Computed values

When SiI3 (R-3) is measured, the volume is 40.90 Å³/atom (173 K, diffraction). With r2SCAN meta-GGA, we obtain for SiI₃ (#148) a volume of 45.3 Å³ per atom. Calculations on CsBiBe₂Cl₈ (#148) with r2SCAN+rVV10 yield a band centre from the valence band top (filled shells, Cl 3p) of -1.85 eV. With r2SCAN meta-GGA, we obtain for LaAg₃Sn₂ (#12) a field gradient Vzz (La) of -3.30 ×10²¹ V/m², a field gradient's asymmetry (La) of 0.77, a quadrupole coupling size (La) of 16.5 MHz and a highest NQR line (La) of 3.30 MHz. With r2SCAN+U, we obtain for Ra4CaU3O12 (C2/m) an energy above hull of 0.0 meV/atom and a density of 8.77 g/cm³. With r2SCAN meta-GGA, we obtain for LiAgGeF6 (P-31c) a mean Bader basin volume (Li) of 2.9 Å³, a mean Bader basin volume (Ag) of 20.4 Å³, a mean Bader basin volume (Ge) of 5.5 Å³ and a mean Bader basin volume (F) of 14.5 Å³. Calculations on C₁₀H₁₆Cu₃N₁₀Zn (#2) with r2SCAN+rVV10 yield an electron mass (at 14° from b) of 28 m_e. Calculations on CaTm₂S₄ (#62) (300 K) with r2SCAN meta-GGA yield a frequency below which heat is carried in 100 nm grains (50%) of 60 cm-1 and a frequency below which heat is carried in 100 nm grains (90%) of 148 cm-1. With GGA-PBEsol, we obtain for Hf₄PtPd (#123) ((001) plane strained biaxially by -1.5%) a density of states within about 0.2 eV of the Fermi level of 0.561 states/eV per atom, an energy relative to the unstrained cell of 4.820 meV/atom and a mean in-plane stress, positive in tension of -2.591 GPa. Calculations on Bi₂Sb₂SeTe₅ (#12) with r2SCAN+D4 yield an electron effective mass of 0.11 electron masses. With SCAN+rVV10, we obtain for Be₂Si₂P₃As (#5) an electron effective mass of 0.33 electron masses. Calculations on CoGa₂Se₄ (#82) with r2SCAN meta-GGA yield an electron mass (in the ab plane) of 2.6 m_e and an electron mass (along c) of 4.5 m_e. Calculations on Pt₂In₃(0001) surface (#164) with r2SCAN meta-GGA yield a surface energy of 1.03 J/m². With GGA-PBEsol, we obtain for Pt₃Tl₂SeS (#160) a theoretical band gap of 0.00 eV. Calculations on ordered W₀.₅Mo₀.₅Si (#44) with SevenNet-l3i5 (machine-learned potential) yield a formation energy of -0.23 eV per atom. With r2SCAN meta-GGA, we obtain for CaLa3Mg4 (Pmmm) a width of hyperbolic range of 0.00 eV and a mean interband ε2 from 800 to 2500 nm of 37. With r2SCAN+U, we obtain for Li₂CrVO₄ (#12) (300 K) a frequency below which heat is carried (50%) of 139 cm-1 and a frequency below which heat is carried (90%) of 292 cm-1. With r2SCAN with HSE06 band edges, we obtain for V_C in ScAlCO (#186) (optimal growth conditions for forming the defect) (remark: further charges may be stable) a formation energy with Fermi level at valence band top (charge +2) of -0.75 eV and a formation energy with Fermi level at valence band top (charge +1) of 0.85 eV. With r2SCAN meta-GGA, we obtain for Li₂AlO(BO₃) (#14) (300 K) a lattice thermal conductivity of 7.8 W/(m K), an isotopically pure lattice thermal conductivity of 7.9 W/(m K), a lattice thermal conductivity in 100 nm grains of 5.0 W/(m K), a lattice thermal diffusivity of 3.1 mm²/s, an isochoric heat capacity of 2.55 MJ/(m³ K) and a heat capacity weighted anharmonic linewidth percent of frequency of 2.1. In experiments on InS (Pnnm), the volume is 23.29 Å³/atom (diffraction). Calculations on InS (#160) with HSE06+D3 yield a volume of 25.4 Å³ per atom. Calculations on La₂Mo₂C₃ (#12) ((100) plane strained biaxially by +3%) with GGA-PBEsol yield an energy relative to the unstrained cell of 13.83 meV/atom and a mean in-plane stress, positive in tension of 4.457 GPa. Calculations on SrTiO₃ (110) with a cubic La₂O₃ (110) overlayer with r2SCAN+rVV10 with HSE06 band edges yield a valence offset (film less substrate) of -0.121 eV and a conduction offset (film less substrate) of 1.45 eV. Calculations on Li₃MoO₄ (#59) with r2SCAN+U yield a field gradient Vzz (Mo) of 5.97 ×10²¹ V/m², a field gradient's asymmetry (Mo) of 0.67, a quadrupole coupling size (Mo) of 3.18 MHz and a highest NQR line (Mo) of 0.888 MHz. With GGA-PBEsol, we obtain for Ti2Si (P-62m) a density of states within about 0.2 eV of the Fermi level of 0.569 states/eV per atom. Calculations on Ag₃MnSc₃Se₈ (#166) with r2SCAN meta-GGA yield a bulk over shear modulus of 3.77, a longitudinal sound speed of 3.79 km/s, a transverse sound speed of 1.68 km/s, a mean sound speed of 1.89 km/s, a Debye temperature of 199 K and a minimum lattice thermal conductivity of 0.49 W/(m K). Calculations on free holes in K₂ScSi₄O₁₀F (#87) with HSE06+SOC yield a Seebeck coefficient at 600 K (doping 1e+18 per cm³) of 740 μV/K, a Seebeck coefficient at 600 K (doping 1e+19 per cm³) of 542 μV/K, a Seebeck coefficient at 600 K (doping 1e+20 per cm³) of 343 μV/K and a Seebeck coefficient at 600 K (doping 1e+21 per cm³) of 144 μV/K. With r2SCAN meta-GGA, we obtain for Zr2TiO6 (P42/mnm) a mean Bader charge (Zr) of 2.70 e, a mean Bader charge (Ti) of 2.40 e and a mean Bader charge (O) of -1.30 e. With HSE06 hybrid DFT, we obtain for N on Se's site in LaBi3Se6 (P21/m) (site 2e at 0.97 0.25 0.11) a transition level above valence band (+2/+1) of 0.37 eV, a transition level below conduction band (+2/+1) of 1.20 eV, a transition level above valence band (+1/-1) of 0.37 eV and a transition level below conduction band (+1/-1) of 1.20 eV. With r2SCAN meta-GGA, we obtain for Nb4Fe2N (Fd-3m) a volume of 14.2 Å³ per atom. With r2SCAN+SOC, we obtain for free holes in La₂YScS₆ (#14) a Seebeck coefficient at 600 K (doping 1e+18 per cm³) of 565 μV/K, a Seebeck coefficient at 600 K (doping 1e+19 per cm³) of 368 μV/K, a Seebeck coefficient at 600 K (doping 1e+20 per cm³) of 189 μV/K and a Seebeck coefficient at 600 K (doping 1e+21 per cm³) of 79 μV/K. Calculations on Sr₃MgGeN₄ (#52) with r2SCAN meta-GGA yield an energy above hull of 0.0 meV/atom, a cohesive energy of 4.20 eV/atom and a density of 4.68 g/cm³. With r2SCAN+rVV10, we obtain for ferroelectric orthorhombic ZrO₂ (110) on an Au (110) substrate (remark: this method missed its lab check) a static permittivity of the film's bulk crystal along the normal of 24.4 and an electronic permittivity of the film's bulk crystal along the normal of 5.11. With r2SCAN meta-GGA, we obtain for RuPt4 (R-3m) a shear modulus of 85.0 GPa, a Young's modulus of 232 GPa, a Poisson ratio of 0.36, a density of 19.6 g/cm³, a hydrostatic bulk modulus of 282 GPa and a universal anisotropy index of 0.51.